DFT results

At the r2SCAN+rVV10 level, ScSiBi4 [P2/c] shows a crystal density of 8.41 g/cm³, an energy above the convex hull of competing phases of 84 meV/atom, a cohesive energy (E<sub>coh</sub>) of 3.42 eV per atom and an electronic density of states at the Fermi level N(E<sub>F</sub>) of 0.35 per eV per atom.
According to PET-OMat-S (machine-learned potential), Rh3CuZn4 [Cmcm] has a compression modulus of 156 GPa.
According to r2SCAN+rVV10, K<sub>3</sub>HfS<sub>3</sub> [C2/m] has an enthalpy of formation of -1.5 eV per atom.
According to HSE06 with spin–orbit coupling, wurtzite-stannite Cu<sub>2</sub>HgSiSe<sub>4</sub> has an intrinsic conductivity per unit relaxation time (σ/τ) at T = 600 K of 0.00020 ×10¹⁸ per Ω m s and an intrinsic conductivity per unit relaxation time (σ/τ) at T = 900 K of 0.010 ×10¹⁸ per Ω m s.
At the DFT (r2SCAN) level, HfAuSi [C2/m] shows a DOS at E<sub>F</sub> with SOC of 0.34 per eV per atom.
According to r2SCAN+rVV10, La<sub>6</sub>SnP<sub>2</sub>Se<sub>3</sub> [C2/m] has a number of 5d electrons per lanthanum atom in filled states of 2.0, a number of 4f electrons per lanthanum atom in filled states of 0.2, a centre of gravity of the occupied La 4f states with respect to the Fermi energy of -2.17 eV, a number of 5s electrons per tin atom in filled states of 1.3, a centre of gravity of the occupied Sn 5s states with respect to the Fermi energy of -6.81 eV and a number of 5p electrons per tin atom in filled states of 2.9.
At the r2SCAN+rVV10 level, hexagonal ZnO(0001)B with a hexagonal Co(0001) overlayer, fit 2 (remark: this method failed a lab check: work of separation) shows a work of interfacial separation of 2.12 J/m².
At the DFT (PBEsol) level, In7AlSb8 [Pmm2] shows a cell length a of 5.588 Å, a cell parameter along the b axis of 5.891 Å, a c lattice constant of 12.74 Å, a crystal density of 7.144 g/cm³ and a mean nearest-neighbor separation of 2.986 Å.
At the r2SCAN+rVV10 level, KTlAsSe<sub>3</sub> [Pmmn] shows a visible light transmission (VLT) through a 10 nm film of 67 %, an energy width ΔE of the hyperbolic window of 1.26 eV and an average interband contribution to Im(ε) in the 800–2500 nm range of 1.4.
At the strained cells' levels (r2SCAN, without spin-orbit coupling) level, ordered ZnSe<sub>0.75</sub>S<sub>0.25</sub> [I-42m] (temperature: 300, bands: hse06, carriers: electrons, doping: 19) shows a CBM deformation potential E<sub>def</sub> of 6.6 eV.
At the DFT (PBEsol) level, Gd2La2O3N [Pm] shows a compression modulus of 145 GPa.
At the DFT (PBEsol) level, Hg<sub>5</sub>ZnS<sub>2</sub>Te<sub>4</sub> [P3m1] shows a compression modulus of 47 GPa.
At the hybrid DFT (HSE06) level, the (001) surface of stannite copper manganese tin selenide (top layer a half layer of Cu, then 2 Se, pattern: 1 of 2 that end so, from the bulk band edges) shows a surface IP of 5.4 eV.
At the r2SCAN+rVV10 level, Y<sub>4</sub>Te<sub>3</sub> [I-43d] shows an EFG V<sub>zz</sub> (Y) of 0.59 ×10²¹ V/m², an electric field gradient asymmetry η at the yttrium nucleus of 0.00, an EFG V<sub>zz</sub> (Te) of 8.27 ×10²¹ V/m² and an electric field gradient asymmetry η at the tellurium nucleus of 0.00.
According to DD-RSH-CAM, a nitrogen-for-tellurium substitution (N<sub>Te</sub>) in ordered CuIn<sub>0.5</sub>Al<sub>0.5</sub>Te<sub>2</sub> [I-42m] has a trap level E<sub>t</sub> − E<sub>v</sub> (-1/0) of 0.05 eV and a trap depth E<sub>c</sub> − E<sub>t</sub> (-1/0) of 1.43 eV.
According to DFT (r2SCAN), CaYPdGa [F-43m] has a ħω_p of 5.67 eV, an RMS Fermi velocity of 7.00 ×10⁵ m/s and a ρ<sub>0λ</sub> product of 11.1 ×10⁻¹⁶ Ω m².
According to DFT (r2SCAN), CoHC<sub>5</sub>O<sub>4</sub> [C2/m] has an enthalpy of formation of -0.7 eV per atom.
According to r2SCAN+rVV10, C<sub>7</sub>H<sub>3</sub>O<sub>2</sub>N<sub>2</sub>Cl [P-1] has an average C Bader charge of 0.22 e, an average H Bader charge of 0.15 e, an average O Bader charge of -0.46 e, an average N Bader charge of -0.43 e and an average Cl Bader charge of -0.16 e.
At the r2SCAN+rVV10 level, NaPdPSe4 [I4/mcm] shows an electron effective mass in the ab plane of 0.91 m₀ and an electron effective mass along [001] of 0.23 m₀.
At the DFT (r2SCAN) level, CaLaZnSi3 [Fmmm] shows a R(450 nm) of 45 %, a R(550 nm) of 38 %, a R(633 nm) of 38 % and a R(650 nm) of 39 %.
At the DFT (r2SCAN) level, TiPd<sub>6</sub>Pt [P4/mmm] shows an abs. cross section per particle volume (small sphere in water, 400–700 nm) of 10 μm²/μm³ and an abs. cross section per particle volume (small sphere in water, 700–1350 nm) of 2.9 μm²/μm³.
According to DFT (r2SCAN), Zr<sub>5</sub>CuGe<sub>3</sub> [P6<sub>3</sub>/mcm] has a N(E<sub>F</sub>) of 0.67 per eV per atom.
According to DFT (r2SCAN), W<sub>2</sub>Rh<sub>3</sub>Zn [P4/mmm] has a density of states N(E) averaged over approximately E<sub>F</sub> ± 0.2 eV of 0.489 states/eV per atom, a polarization-averaged intraband plasma energy of 6.293 eV, an intraband plasma energy for polarisation parallel to the basal plane of 6.655 eV, a Drude ħω_p (c-axis component) of 5.496 eV, a (ρλ)_avg over directions of 8.411 10⁻¹⁶ Ω m² and a resistivity–mean free path product in the basal plane of 7.609 10⁻¹⁶ Ω m².
According to an estimate of Ce³⁺'s light (PBEsol ΔSCF and a learned potential's force constants, scaled to measurement), ordered Li<sub>4</sub>Sr<sub>1.5</sub>Ca<sub>1.5</sub>Si<sub>2</sub>N<sub>6</sub> [P2] has a predicted energy of the 5d–4f luminescence of Ce³⁺ of 2.18 eV.